How well do first-principles methods describe tetragonal spinel ZnMn2O4?

Lattice constant c. Calculations give 9.456 Å with DFT (PBE), 9.243 Å with r²SCANh, 9.209 Å with DFT (PBEsol), 9.253 Å with vdW-DF3-opt2, 9.434 Å with B3LYP, 9.195 Å with r²SCAN0, 9.31 Å with PBE0, 9.312 Å with HSE06 hybrid DFT, 9.265 Å with r²SCAN+U, 9.264 Å with r2SCAN meta-GGA, 9.287 Å with revTPSS, 9.223 Å with r²SCAN+D3, 9.338 Å with PBE+D3 and 9.235 Å with vdW-DF-cx. In the lab it is 9.17 Å (hetaerolite), 9.24 Å (powder, X-ray diffraction) and 9.225 Å (tetragonal distorted spinel).

Formation energy. Calculations give -1.517 eV/atom with revPBE, -1.553 eV/atom with revPBE+D3, -1.652 eV/atom with DFT (PBEsol), -1.769 eV/atom with optB86b-vdW, -1.852 eV/atom with HSE06 hybrid DFT, -1.904 eV/atom with PBE+U, -2.014 eV/atom with r²SCAN0, -2.082 eV/atom with LAK, -1.612 eV/atom with DFT (PBE), -2.003 eV/atom with B3LYP, -1.926 eV/atom with vdW-DF2, -1.523 eV/atom with RPBE, -1.993 eV/atom with r2SCAN meta-GGA and -1.867 eV/atom with PBE0. Experiment gives -1337 kJ/mol, or -1.9796 eV/atom (formation enthalpy, hetaerolite, 298.15 K).

Band gap. Calculations give 0.77 eV with optB86b-vdW, 3.09 eV with HSE06 hybrid DFT, 1.48 eV with r²SCAN+U, 3.36 eV with B3LYP, 3.05 eV with HSE06+D3, 1.04 eV with revPBE, 0.93 eV with DFT (PBE), 0.64 eV with DFT (PBEsol), 1.20 eV with r²SCAN+rVV10, 1.25 eV with r2SCAN meta-GGA, 2.35 eV with GW (G₀W₀@r²SCAN), 1.08 eV with RPBE, 3.86 eV with PBE0 and 0.77 eV with rev-vdW-DF2. Measurements give 1.7 eV (spinel, p-type).

Density. Calculations give 5.326 g/cm³ with DFT (PBEsol), 5.34 g/cm³ with r²SCAN+rVV10, 5.25 g/cm³ with HSE06 hybrid DFT, 5.24 g/cm³ with r²SCAN+U, 5.28 g/cm³ with r2SCAN meta-GGA, 5.12 g/cm³ with DFT (PBE) and 5.29 g/cm³ with r²SCAN+U+rVV10. Measurements give 5.18 g/cm³ (hetaerolite, tetragonal, specific gravity of mineral).

Highest zone-center phonon (calculated without LO-TO splitting). Calculations give 679 cm⁻¹ with B3LYP, 671 cm⁻¹ with LAK, 655 cm⁻¹ with DFT (PBEsol), 652 cm⁻¹ with vdW-DF-cx, 696 cm⁻¹ with PBE0, 670 cm⁻¹ with r²SCAN+U, harmonic, 675 cm⁻¹ with r2SCAN meta-GGA, 648 cm⁻¹ with optB86b-vdW, 623 cm⁻¹ with PBE+U, 700 cm⁻¹ with DFT-LDA, 694 cm⁻¹ with HSE06 hybrid DFT, 637 cm⁻¹ with DFT (PBE), 615 cm⁻¹ with vdW-DF2 and 626 cm⁻¹ with revPBE. Experiment gives 679 cm⁻¹ (tetragonal spinel, ceramic, 300 K, micro-Raman scattering).

Lattice constant a. Calculations give 5.764 Å with LAK, 5.705 Å with r²SCAN+D4, 5.699 Å with PBE0, 5.716 Å with revPBE+D3, 5.763 Å with revPBE, 5.721 Å with r²SCAN+U, 5.694 Å with SCAN, 5.835 Å with vdW-DF2, 5.732 Å with DFT (PBE), 5.692 Å with r²SCANh, 5.669 Å with DFT (PBEsol), 5.699 Å with r2SCAN meta-GGA, 5.701 Å with HSE06 hybrid DFT and 5.743 Å with B3LYP. Measurements give 5.722 Å (hetaerolite) and 8.092 Å (tetragonally distorted spinel).